First-principles data

r2SCAN run on V6IrAu (Pm-3), neutral Ir-on-Au antisite, 32-atom cell finished: density of states N(E) averaged over approximately EF ± 0.4 eV = 0.947 states/eV per atom
HSE06 run on CaH2 (P42/mnm) finished: computed Eg (direct) = 4.06 eV
r2SCAN+rVV10 run on a-Ge0.07Sb0.31Se0.12S0.5 (remark: a learned potential made the glass; its conductivities tend to be high) finished: glass-limit thermal conductivity at 300 K from Cahill's formula = 0.30 W/mK, Cahill minimum lattice thermal conductivity κ_min at high temperature = 0.30 W/mK, longitudinal elastic wave speed = 2.45 km/s, transverse sound velocity vt = 1.32 km/s
MACE-MPA-0 (machine-learned potential) run on LaTlS2 (Imma) finished: polycrystalline shear wave velocity = 1.754 km/s, elastic Debye temperature θD = 191.8 K
r2SCAN shifted to the HSE06 gap run on LaWN3 (C2/c) finished: direct absorption onset at α = 1 μm⁻¹ = 3.45 eV, computed offset of the absorption onset above the band gap = 0.03 eV, direct absorption onset at α = 10 μm⁻¹ = 3.58 eV, α at 589 nm (direct transitions only) = 0.00 per μm, ideal solar cell efficiency for a 0.5 μm thick absorber with direct absorption only = 1.4 %
r2SCAN run on Sc2PtCu (Fm-3m) finished: computed band gap = 0.00 eV
r2SCAN run on Y2Ru3 (Cmce) finished: yttrium electric field gradient (Vzz) = 4.71 ×10²¹ V/m², yttrium electric field gradient (EFG) asymmetry parameter = 0.70
r2SCAN+U run on MnPaF6 (R-3) finished: electron effective mass m* = 8.70 m0
r2SCAN+U+rVV10 and HSE06 run on Mn(H2SO4)2(HSO4)2 (P21/c) finished: electronic dielectric constant = 2.35, ionic dielectric constant ε_ion = 2.80, refractive index n = 1.53, Δn = 0.072, reflectance R (hν < Eg) = 0.044, electronic polarisability = 21.6 Å³ per formula unit
HSE06 + spin-orbit coupling run on Sn0.125Si0.875/Ge heterojunction, (001) orientation, at the in-plane lattice constant of Si0.25Ge0.75 finished: conduction band lineup (Ge measured from Sn0.125Si0.875) = 0.443 eV, valence band lineup (Sn0.125Si0.875 measured from Ge) = -0.508 eV, computed bandgap of Sn0.125Si0.875 = 0.768 eV, computed bandgap of Ge = 0.704 eV
r2SCAN+U run on HfTi2O5 (Cmcm) finished: computed band gap = 1.29 eV
r2SCAN run on La6Cu5Al (Cmmm) finished: aluminum electric field gradient (Vzz) = 0.70 ×10²¹ V/m², aluminum electric field gradient (EFG) asymmetry parameter = 0.92, Al NQCC (absolute value) = 2.48 MHz, highest nuclear quadrupole resonance frequency of aluminum = 0.665 MHz
r2SCAN+U run on Sr2CrO4Cl (Pbcm), 300 K finished: constant-volume volumetric heat capacity ρc_v = 1.93 MJ/(m³ K)
PBEsol run on huntite-type TbAl3B4O12, point defect Cl(O) (site 1 of 3), site fraction 1/24 finished: lattice constant a = 9.493 Å, unit-cell parameter c = 7.332 Å, avg. dopant–NN distance = 1.836 Å, per-atom volume change ΔV/V0 = 4.573 %
RPA+ on r2SCAN's orbitals run on CaO, migration of the O vacancy, 2+ charge state (remark: not checked against measurements) finished: barrier height for a single migration step of 3.39 Å (shortest jump length) = 2.01 eV
r2SCAN run on Na2Zn3(SeO3)4 (C2/c) finished: volume = 14.2 Å³ per atom [observed: volume = 14.16 Å³/atom (293 K, diffraction)]
r2SCAN run on Ta3NbAsBi3 (Cm) finished: computed band gap = 0.00 eV
r2SCAN run on TlCu(SeO4)(OH) (P21/m) finished: shortest H–O bond length = 0.97 Å, shortest Se–O bond length = 1.63 Å, shortest Cu–O bond length = 1.91 Å, shortest Tl–O bond length = 2.65 Å
r2SCAN run on La2Rh4As3P (P-4m2) (remark: metallic, and in good metals electrons carry most of the heat) finished: B/G ratio = 2.46, longitudinal acoustic velocity = 4.96 km/s, S-wave velocity VS = 2.55 km/s, Debye-averaged speed of sound = 2.85 km/s, θD = 323 K, κ_min = 0.81 W/mK
r2SCAN run on Pb2HfOS3 (Immm) finished: lowest zone-center optical phonon frequency (negative if imaginary) = -119.4 cm-1
HSE06 run on CsClO4 (P4/nmm) finished: computed band gap = 7.59 eV
HSE12s run on AuPd (Pmmn), at the lattice parameters of AuCu (remark: doubtful: it relaxed to a cell whose proportions differ from the given one's by over 8%) finished: computed band gap = 0.00 eV
r2SCAN run on Ti5NbNi4 (P4/mmm) finished: mean Bader basin volume V_Bader of Ti = 10.7 Å^3, mean Bader basin volume V_Bader of Nb = 21.4 Å^3, mean Bader basin volume V_Bader of Ni = 17.0 Å^3
r2SCAN+rVV10 run on NaH(100) [Fm-3m] deposited on CdTe(110) [F-43m] finished: work of separation = 0.333 J/m^2, shortest interatomic distance across the interface = 1.88 Å, interface dipole potential = -1.79 eV